With r²SCAN, we obtain for CaFe3Al9 in C2/m a log-log slope of magnetic moment versus volume of 1.71 and a bulk modulus B of 101 GPa. Calculations on Y2Pd4Ga3 in Cmce with r²SCAN yield an electronic density of states at the Fermi level N(EF) of 0.49 per eV per atom. Calculations on K5NaCe2(SO4)6 in C2/m with r²SCAN+U (remark: without LO-TO splitting) yield an ω_max(Γ) of 1232 cm-1. Calculations on Sc4Ru2PtIn in R-3m with r²SCAN yield a volume-specific absorption cross-section σ_abs/V of a small sphere in H₂O (400–700 nm) of 17 μm²/μm³ and a volume-specific absorption cross-section σ_abs/V of a small sphere in H₂O (700–1350 nm) of 6.1 μm²/μm³. Calculations on AgNiF4 in P21/c with r²SCAN+U yield a V/N of 12.6 Å3/atom. With r²SCAN, we obtain for MgRuIn4 in I4/mcm a minimum Mg–Ru interatomic distance of 2.76 Å and a minimum Ru–In interatomic distance of 2.84 Å. Calculations on Sr2Pt8Ge in Amm2 with r²SCAN yield an unscreened free-carrier plasma energy ħω_p of 3.46 eV, a lowest bare plasma energy over all polarisations of 3.12 eV, a ħω of the lowest plasmon of 12.48 eV, a plasmonic quality factor −ε1/ε2 at 633 nm of 0.29, a solar absorptance αs (opaque) of 37 % and a daylight transmittance of a 10 nm film of 22 %. Calculations on Sr2Pd6ZnB in R-3m with r²SCAN yield a reflectance at a wavelength of 450 nm of 51 %, a reflectance at a wavelength of 550 nm of 56 %, a reflectance at a wavelength of 633 nm of 56 % and a reflectance at a wavelength of 650 nm of 56 %. With r²SCAN+rVV10, we obtain for Ag2ZnSiO4 in Pc a magnetization M of 0.00 Bohr magnetons per atom. With GGA-PBEsol, we obtain for K2LiAgThO4 in Cm an elastic Debye temperature θD of 230.7 K. With r²SCAN, we obtain for TaON in C2/m (remark: without LO-TO splitting) an ω_max(Γ) of 966 cm-1. When TaON (P21/c) is measured, the highest zone-centre phonon is 835 cm⁻¹ (powder, Raman at ambient conditions). Calculations on HfVZn4 in F-43m with r²SCAN yield a ΔHf of -0.23 eV/atom. Calculations on In5P3Te3 in Pmm2 with r²SCAN+rVV10 yield a 44 component of the elastic stiffness tensor in Voigt notation of 31.1 GPa, a 55 component of the elastic stiffness tensor in Voigt notation of 32.6 GPa and a 66 component of the elastic stiffness tensor in Voigt notation of 12.7 GPa. With r²SCAN, we obtain for Hf3Ni2PdAl3 in P-62m a V/N of 16.1 Å3/atom. Calculations on C8H12CdN10O2 in Cc with r²SCAN+rVV10 yield a 11 component of the elastic stiffness tensor in Voigt notation of 14.7 GPa, a 12 component of the elastic stiffness tensor in Voigt notation of 19.2 GPa, a 13 component of the elastic stiffness tensor in Voigt notation of 11.2 GPa, a 22 component of the elastic stiffness tensor in Voigt notation of 67.4 GPa, a 23 component of the elastic stiffness tensor in Voigt notation of 21.8 GPa and a 33 component of the elastic stiffness tensor in Voigt notation of 22.8 GPa. Calculations on scheelite SrWO4 in I41/a (+3% shear strain between [001] and [100]) with GW (G0W0 from HSE06) yield a computed Eg of 7.12 eV.